First-principles data

r²SCAN run on BaSrRu2O8 [R-3, rhombohedral] finished: shear elastic modulus = 14.6 GPa, modulus of elasticity = 39.6 GPa, Poisson ratio (ν) = 0.35, calculated density = 4.72 g/cm3, bulk modulus = 43.5 GPa, universal elastic anisotropy index = 3.5
r2SCAN+U run on thortveitite-type Mn2P2O7 finished: shear elastic modulus = 52.7 GPa, modulus of elasticity = 139 GPa, Poisson ratio (ν) = 0.32, calculated density = 3.71 g/cm3, bulk modulus = 124 GPa, universal elastic anisotropy index = 0.85 [experiment: density = 3.71 g/cm³ (monoclinic, 298 K)]
r2SCAN+U run on Ni2ScGeO6 [P1, triclinic] finished: shear elastic modulus = 93.6 GPa, modulus of elasticity = 244 GPa, Poisson ratio (ν) = 0.30, calculated density = 5.51 g/cm3, bulk modulus = 204 GPa, universal elastic anisotropy index = 0.20
r²SCAN run on ScAl3 [I4/mmm, tetragonal] finished: shear elastic modulus = 71.6 GPa, modulus of elasticity = 170 GPa, Poisson ratio (ν) = 0.19, calculated density = 3.02 g/cm3, bulk modulus = 90.6 GPa, universal elastic anisotropy index = 0.18 [experiment: ScAl3 (L1_2, Pm-3m): bulk modulus = 99 GPa (298 K); ScAl3 (Pm-3m): shear modulus = 68 GPa, Young's modulus = 166 GPa (295 K), Poisson's ratio = 0.201, density = 3.032 g/cm³ (X-ray density)]